crystal & symmetry & method & remark & B/G & compressional wave velocity [km s⁻¹] & transverse sound velocity [km s⁻¹] & mean sound speed [km s⁻¹] & Debye temperature [K] & theoretical minimum κL [W/mK] & measured \\
\hline
Na2Pd(NO3)4 & P21/c & r2SCAN & - & 2.22 & 3.77 & 2.00 & 2.24 & 283 & 0.78 & - \\
rhombohedral KIO3 & - & r2SCAN & - & 1.78 & 3.41 & 1.93 & 2.15 & 245 & 0.59 & - \\
Zr4Nb2Ga3C3 & C2/c & r2SCAN & metallic, and in good metals electrons carry most of the heat & 1.58 & 6.41 & 3.75 & 4.16 & 492 & 1.2 & - \\
YRh3Si7 & R-3c & r2SCAN & metallic, and in good metals electrons carry most of the heat & 1.51 & 7.25 & 4.30 & 4.77 & 575 & 1.4 & - \\
Sc2Ni3Al & P63/mmc & r2SCAN & metallic, and in good metals electrons carry most of the heat & 2.12 & 6.27 & 3.37 & 3.77 & 462 & 1.2 & - \\
cubic BaPbO3 & Pm-3m & r2SCAN & - & 1.69 & 5.12 & 2.95 & 3.27 & 388 & 0.97 & BaPbO3 (phase not stated): Debye temperature = 166 K (oxygen-deficient, n-type) \\
CoV2Se4 & C2/m & r2SCAN & - & 1.62 & 4.64 & 2.70 & 3.00 & 335 & 0.79 & - \\
NiGeSbO6 & P-31c & r²SCAN+U & - & 1.98 & 6.66 & 3.66 & 4.08 & 554 & 1.6 & - \\
CaFeNiAs2 & I-4m2 & r2SCAN & metallic, and in good metals electrons carry most of the heat & 2.31 & 4.22 & 2.21 & 2.47 & 284 & 0.72 & - \\
MgHfTi & P4/nmm & r2SCAN & metallic, and in good metals electrons carry most of the heat & 1.68 & 4.21 & 2.43 & 2.69 & 292 & 0.67 & - \\
Y2Fe7 & R-3m & r2SCAN & metallic, and in good metals electrons carry most of the heat & 2.01 & 5.17 & 2.83 & 3.15 & 376 & 0.97 & - \\
Ca2Mg3Cu2Ga & Cm & r2SCAN & metallic, and in good metals electrons carry most of the heat & 1.87 & 4.63 & 2.59 & 2.88 & 307 & 0.70 & - \\
C16H20CoN14S2 & P-1 & r²SCAN+rVV10 & - & 2.59 & 3.96 & 2.00 & 2.24 & 309 & 0.95 & - \\
ZnSb2O6 & P-31m & r2SCAN & - & 2.45 & 5.87 & 3.02 & 3.38 & 444 & 1.3 & ZnSb2O6 (tetragonal trirutile, P42/mnm): Debye temperature = 539 K (ceramic, calorimetric, heat capacity) \\
Cu2HgSiS4 & I-42m & r2SCAN & - & 2.65 & 4.82 & 2.41 & 2.71 & 301 & 0.75 & - \\
PdSiTe3 & C2/m & r²SCAN+rVV10 & - & 1.79 & 2.64 & 1.50 & 1.66 & 160 & 0.33 & - \\
Ba6AlSb2 & P-62m & r²SCAN+rVV10 & metallic, and in good metals electrons carry most of the heat & 3.10 & 2.60 & 1.24 & 1.39 & 119 & 0.23 & - \\
10H-SiC & P3m1 & r2SCAN & - & 1.12 & 12.4 & 7.93 & 8.71 & 1191 & 3.3 & SiC (3C, F-43m): Debye temperature = 1200 K (300 K); SiC (phase not stated): longitudinal speed of sound = 11.6 km/s, transverse speed of sound = 7.52 km/s (ceramic, 293 K, sintered) \\
Hf2ZrNiRh2Al3 & Amm2 & r2SCAN & metallic, and in good metals electrons carry most of the heat & 2.56 & 5.26 & 2.66 & 2.98 & 349 & 0.91 & - \\
Zr2Mn3Ir & R-3m & r2SCAN & metallic, and in good metals electrons carry most of the heat & 1.42 & 5.21 & 3.14 & 3.47 & 407 & 0.99 & - \\
KEuGeS4 & P21 & r²SCAN+rVV10 & - & 1.85 & 3.40 & 1.91 & 2.12 & 214 & 0.46 & - \\
Ca3Ni8Ga & R3m & r2SCAN & metallic, and in good metals electrons carry most of the heat & 2.81 & 5.08 & 2.50 & 2.80 & 345 & 0.96 & - \\
SrCu(SO4)2 & P-1 & r2SCAN & - & 1.82 & 5.13 & 2.89 & 3.21 & 420 & 1.2 & - \\
YScCu2Sn2 & P3m1 & r2SCAN & metallic, and in good metals electrons carry most of the heat & 1.48 & 4.96 & 2.96 & 3.27 & 357 & 0.81 & - \\